Q: What does B1WC give for LiNbO3-type ZnSnO3 (space group R3c)?
A: The volume is 11 Å³ per atom.

Q: What does r²SCAN give for Fe2P-type Mn2P?
A: The volume is 12 Å³ per atom.
As measured, it has a volume of 12.26 Å³/atom (diffraction).

Task: estimate the r²SCAN result for ThSi2-type YSi2 (space group I4_1/amd).
Answer: volume 19 Å³ per atom
In the lab, YSi2 (P6/mmm) shows a volume of 17.53 Å³/atom (diffraction).

Q: What does r2SCAN+rVV10 give for BiScTe3 (space group R3m)?
A: The volume is 32 Å³ per atom.